formula, space group, case, theory, remark, result, experiment
CrCoNiGa, F-43m, -, r2SCAN, -, magnetisation μ0M 1.00 T; spin polarization at EF 88 %, -
O4 Rb2 Tb1 Y1, P3̄m1, "point defect Rb_Tb, in the growth that favours it most", r2SCAN with HSE06 band edges, further charges may be stable, "defect formation energy ΔHD,q (q = -1, EF = EV) 4.15 eV; defect formation energy ΔHD,q (q = -2, EF = EV) 6.07 eV", -
B4 Co4 La1 Y1, P4/mmm, -, r2SCAN, -, real part of the relative permittivity at 633 nm 2.1; imaginary part of the dielectric function at 633 nm 17, -
rock-salt CaSe, -, -, PBEsol, -, elastic constant C33 118 GPa; elastic constant C44 27.4 GPa; elastic constant C66 27.4 GPa, -
Bi1 S6 Y3, R3̄, -, r2SCAN+rVV10 shifted to the HSE06 gap, -, no(589 nm) 2.77; refractive index along the c axis at 589 nm 2.72, -
vaterite-type YBO3, C2/c, -, r2SCAN, -, K0 176 GPa, "bulk modulus = 164 GPa (monoclinic pseudo-vaterite, high-pressure powder XRD)"
Cu2 La1 O4, I4₁/a, -, r2SCAN, -, conduction-band effective mass 1.40 m₀, -
Ca2 P1 Si1 Sn2, P4mm, on the lattice of Ca2Sn2AsP, LAK, -, DOS near EF (about ±0.2 eV) 0.325 states/eV per atom, -
Cl7 Cs2 U1, C2/c, -, r2SCAN+U, -, E_VBM − E_VBM(opposite spin) 0.03 eV; opposite-spin conduction band edge above the CBM 0.56 eV, -
NbCrN/Ge(110) metal-semiconductor junction, -, -, r2SCAN, -, interfacial energy 0.38 J/m^2, -
Fe2Pd3Pt3, R-3m, -, r2SCAN, -, net magnetization 1.16 μ_B/atom, -
Sb6 Sc5 Y1, C2/m, -, HSE06, -, calculated energy gap 0.00 eV, -
PdAu3S8, P2/m, -, "r2SCAN, for the best-conducting or the mean polarisation", above a zero of ε1 at 2.05 eV that is too damped to count, lowest plasmon excitation energy (polarization-averaged or polarized along the best-conducting direction) 18.80 eV, -
Cl5 Fe1 Tl1, P1̄, -, r2SCAN+U+rVV10, -, m*h (15° off [11̄0]) 2.1 m₀; hole eff. mass (20° from bc-plane normal) 3.4 m₀; valence-band hole effective mass at an angle of 6° to c 17 m₀, -
Ag2 Co1 O4 Si1, I4̄2m, -, HSE06, -, formation energy from the elements -1.48 eV atom⁻¹, -
Ir5 P1 Zr1, P4/mmm, -, r2SCAN, -, reflectivity at 450 nm 53 %; reflectivity at 550 nm 45 %; reflectivity at 633 nm 48 %; reflectivity at 650 nm 49 %, -
Ca5Ag3, I4/mcm, -, r2SCAN, -, K0 32 GPa, -
Ba4Nb3O10, I4/mmm, -, r2SCAN, -, plasma energy ħω_p 3.5 eV; root-mean-square Fermi velocity 0.52 ×10⁶ m/s; ω_log 33 meV; ħω̄_2 44 meV; λ⟨ω²⟩ 450 meV²; λ-weighted median phonon energy 42 meV, -
Sc2 Se3, -, "two-dimensional (2D) nanosheet, two layers, turned 180°, Se over a deeper Se", mTASK, -, calculated Eg^dir 3.060 eV, -
La2 Mn1 O2, I4/mmm, -, r2SCAN, not the ground state; doubtful: it relaxed to a cell whose proportions differ from the given one's by over 8%, cell volume per atom 24.6 Å^3/atom, -
Cd1 Cu2 Ge1 S2 Te2, C2, "point defect V_S, in the growth that favours it most", r2SCAN with HSE06 band edges, further charges may be stable, formation energy for EF in the middle of the band gap 1.23 eV, -
C1 Ni3, R3̄c, -, r2SCAN, -, unscreened Drude ħω_p 3.70 eV; lowest of the three principal unscreened plasma energies 3.43 eV; lowest plasmon energy 10.67 eV; plasmonic FOM (−Re ε/Im ε) at 633 nm 0.19; solar absorptance of an opaque sample 43 %; visible light transmittance of a 10 nm film 30 %, -
F12 K1 Li3 Ti2, R3̄c, -, r2SCAN, -, K0 23 GPa, -
Na1 Sm1 Te2, R3̄m, -, r2SCAN+rVV10, -, cell volume per atom 32.1 Å^3/atom, -